Computed values

Crystal  Space group  Case  Theory  Remark  Result  observed
Sn3HfS3Se5  P3m1, No. 156  -2% biaxial strain in the (0001) plane  r2SCANh  -  calculated lowest direct bandgap 1.786 eV; median energy of optical excitations 5.682 eV  -
SrBi2O6  P-31m, No. 162  +1.5% biaxial strain in the (10-10) plane  r2SCAN  -  calculated lowest direct bandgap 1.968 eV  -
ScNbO4  I41/a, No. 88  -  HSE06  -  calculated lowest direct bandgap 5.325 eV  ScNbO4 (monoclinic wolframite-type, P2/c): band gap = 4.8 eV (powder, UV-vis diffuse reflectance)
Pb4SSeTe2  Pm  -  rVV10  -  calculated lowest direct bandgap 0.564 eV  -
K2SnSeTe  P21/m, No. 11  +2.25% uniaxial strain along [010]  r2SCANh  -  calculated lowest direct bandgap 1.676 eV  -
Au2GeSiS4  Fmm2, No. 42  on the lattice of Ag2GeSiS4  LDA  -  calculated lowest direct bandgap 0.975 eV  -
MgPb2Sn2S5  R3m, No. 160  -  HSE06  doubtful  calculated lowest direct bandgap 0.579 eV  -
stannite Cu2CdSnSe4  I-42m  -  HSE06  -  calculated lowest direct bandgap 0.707 eV  band gap = 0.9 eV (stannite, 298 K)
Mg3N2  P-3m1, No. 164  -  LC-ωPBE  -  calculated lowest direct bandgap 8.206 eV  Mg3N2 (anti-bixbyite, Ia-3): band gap = 2.8 eV
CdSiP2  I-42d, No. 122  -  RS-DDH  -  calculated lowest direct bandgap 1.929 eV  smallest direct gap = 2.71 eV (chalcopyrite, 90 K, thermoreflectance)
Mg2Cd3S3Te2 (11-20)  R3m, No. 160  8.5 Å film  PBEsol  -  calculated lowest direct bandgap 1.645 eV  -
GaSbSeTe2  C2/m, No. 12  -  HSE06+D3(BJ)  doubtful: it relaxed to a cell whose proportions differ from the given one's by over 8%  calculated lowest direct bandgap 0.325 eV  -
Bi3SbS3  P21/m, No. 11  -2% biaxial strain in the (100) plane  revM06  -  calculated lowest direct bandgap 2.549 eV  -
BaZnOS  P3m1, No. 156  -  PBEsol  -  calculated lowest direct bandgap 2.374 eV  -
NaAgMgSiTe4  I-4, No. 82  -  rSCAN  -  calculated lowest direct bandgap 2.039 eV  -
KSbO2  C2/c  -  HSE06  -  calculated lowest direct bandgap 3.028 eV  -
BaCaAg2Te2F2  P4mm  on the lattice of BaSrAg2Te2F2  HSE06  -  calculated lowest direct bandgap 2.047 eV  -
Mg4Mo3WN8  Imm2, No. 44  -  GW (G0W0 from r2SCAN)  -  calculated lowest direct bandgap 2.226 eV  -
Sb2SO6  Ccce  -  PBEsol  -  calculated lowest direct bandgap 1.703 eV  -
RuP4  C2221  -  PBEsol  -  calculated lowest direct bandgap 1.286 eV  RuP4 (r, CdP4 type, P21/c): band gap = 0.38 eV (powder, 300 to 500 K, thermal gap, twice the resistivity activation energy, resistivity vs temperature)
PdO2F2  P-1, No. 2  +1.6% biaxial strain in the (100) plane  r2SCAN+D3(BJ)  -  calculated lowest direct bandgap 1.186 eV  -
BeZn3Te4  P-4m2, No. 115  +2.4% biaxial strain in the (100) plane, other dimensions held  PBEsol  -  calculated lowest direct bandgap 1.339 eV  -
Ca2SSe  P4/mmm  -0.75% biaxial strain in the (001) plane  HSE06  -  calculated lowest direct bandgap 3.183 eV  -
SiGe5O12  Cm, No. 8  at 3 GPa  GW (G0W0 from HSE06)  -  calculated lowest direct bandgap 7.325 eV  -